With r2SCAN+rVV10, we obtain for Fd-3m HfW2(111) on P63/mmc Ru(0001) a work of separation of 5.97 J/m², a shortest distance across of 2.65 Å and a contact potential of -0.08 eV.

With r2SCAN+rVV10, we obtain for C₄H₁₁NBr₂ (Pnma) a shear modulus of 7 GPa and a Young's modulus of 17 GPa.

With r2SCAN+rVV10, we obtain for amorphous Al₀.₅₇Si₀.₂B₀.₁₆Sr₀.₀₇O₁.₅₇ (remark: a learned potential made the glass) a longitudinal speed of sound of 6.28 km/s and a transverse speed of sound of 3.56 km/s.

Calculations on inverse spinel NiMn₂O₄ (Imma) with r2SCAN+U yield a mean Bader charge (Ni) of 1.31 e, a mean Bader charge (Mn) of 1.76 e and a mean Bader charge (O) of -1.21 e.

When SrTiO3 (Pm-3m) is measured, the smallest direct gap is 3.75 eV (perovskite, ellipsometry) and the band gap is 3.3 eV (perovskite). With HSE06 hybrid DFT, we obtain for tausonite (SrTiO₃) a computed least direct gap of 3.71 eV and a computed band gap with spin-orbit coupling of 3.32 eV.

With r2SCAN+rVV10 with HSE06 band edges, we obtain for a substitutional carbon impurity at the oxygen site in PdSeO₃ (C2/m) (4i, frac. coords. 0.11 0 0.87, atomic μ fixed by the host's decomposition phases) a formation energy with Fermi level at valence band top (charge +1) of 4.98 eV, a formation energy with Fermi level at valence band top (charge 0) of 4.61 eV, a formation energy with Fermi level at valence band top (charge -1) of 5.91 eV and a formation energy with Fermi level at valence band top (charge -2) of 8.10 eV.

With r2SCAN+U and HSE06, we obtain for O'3-NaNiO₂ (C2/m) a static dielectric constant of 9.

With r2SCAN+rVV10, we obtain for Cs₂KIrI₆ (Fm3̄m) a computed least direct gap of 1.70 eV and a computed band gap with spin-orbit coupling of 1.43 eV.

With HSE06 + SOC, we obtain for free carriers (electrons) in CaAsO₃ (P1̄) a Seebeck coefficient at 600 K (doping 1e+18 per cm³) of -716 μV/K, a Seebeck coefficient at 600 K (doping 1e+19 per cm³) of -518 μV/K, a Seebeck coefficient at 600 K (doping 1e+20 per cm³) of -322 μV/K and a Seebeck coefficient at 600 K (doping 1e+21 per cm³) of -140 μV/K.

With HSE06 + SOC, we obtain for SrGa₂As₂ (P2/m) a undoped Seebeck coefficient (best conducting, 600 K) of -556 μV/K, a undoped Seebeck coefficient (best conducting, 900 K) of -397 μV/K, a undoped Seebeck coefficient (second, 600 K) of 95 μV/K, a undoped Seebeck coefficient (second, 900 K) of 189 μV/K, a undoped Seebeck coefficient (third, 600 K) of -536 μV/K and a undoped Seebeck coefficient (third, 900 K) of -450 μV/K.

With r2SCAN meta-GGA, we obtain for ScMoC₂ (R3̄m) an interband ε2 (3 eV) of 11 and an interband ε2 (5 eV) of 11.

Calculations on YPd₂Al₂ (I4/mmm) with r2SCAN meta-GGA yield a formation energy of -0.9 eV per atom.